Simulation summary

Formula & Symmetry & Theory & Bulk modulus B0 [GPa] & lab value \\
\hline
GeAs₂Te₂Se₂ & R3̄m, no. 166 & r²SCAN+D4 & 38 & - \\
Al₂Co₃Fe₃V₄ & I4/mmm, no. 139 & MACE-MPA-0 (machine-learned potential) & 172 & - \\
Mo₅WV₆ & Immm, no. 71 & r2SCAN & 240 & - \\
ScRuNiAl & F-43m & PBEsol & 165 & - \\
Pt₂BaS₃ & P4₁2₁2, no. 92 & r2SCAN & 72 & - \\
AuCuY₂ & Fm3̄m, no. 225 & r2SCAN & 86 & - \\
beta-MoB2 & R-3m & r2SCAN & 312 & bulk modulus 314 GPa (powder, synchrotron XRD in diamond anvil cell to 24.1 GPa) \\
CuRh₂Hf & P4/mmm, no. 123 & r2SCAN & 209 & - \\
Au₃K₅Cs₂ & Cmc2₁, no. 36 & r2SCAN & 8 & - \\
Cd₂BaSb₂ & Pnma, no. 62 & r2SCAN & 38 & - \\
IrP₂O₇ & P1̄, no. 2 & r2SCAN & 70 & - \\
Ag₂GeS₃ & Cc, no. 9 & PBEsol & 62 & - \\
Pb₅S₂Se₃ & R3̄m, no. 166 & PET-OMAD-S (machine-learned potential) & 50 & - \\
NbTa & R3̄m, no. 166 & MACE-MPA-0 (machine-learned potential) & 207 & - \\
AgSbSiO₅ & Pnna, no. 52 & r2SCAN & 98 & - \\
GaFeVC & P3̄m1, no. 164 & r2SCAN & 189 & - \\
KH₃S₂O₈ & P2₁/c, no. 14 & r2SCAN & 16 & - \\
KFeH₂P₂O₆ & P6₃mc, no. 186 & r²SCAN+U & 56 & - \\
Ag₂RuV₄Ti & P4/nmm, no. 129 & PBEsol & 170 & - \\
cuprokalininite (copper thiochromite) & - & r2SCAN & 97 & - \\
C₇H₁₃ClOPdS & P1̄, no. 2 & r²SCAN+rVV10 & 14 & - \\
GaNi₇P₂ & I4/mmm, no. 139 & r2SCAN & 204 & - \\
NpCuKS₃ & Cmcm, no. 63 & r2SCAN & 36 & - \\
Zr6CuO & P-1 & r2SCAN & 115 & - \\
ZnBeSe2 & Pmc21 & r²SCAN+rVV10 & 74 & - \\
Sr2Ga7Al & P-4m2 & r2SCAN & 59 & - \\
GeSi₂Se₆ & C2/c, no. 15 & r²SCAN+rVV10 & 27 & - \\
Al₄InSb₅ & Imm2, no. 44 & MACE-MPA-0+D3(BJ) (machine-learned potential) & 57 & - \\
L12 trinickel silicide & - & r2SCAN & 241 & - \\
KSn2Br5 & I4/mcm & r²SCAN+rVV10 & 17 & - \\
MgCa₂Sr & P4mm, no. 99 & r2SCAN & 19 & - \\
InPdMg₂ & P4/mmm, no. 123 & r2SCAN & 65 & - \\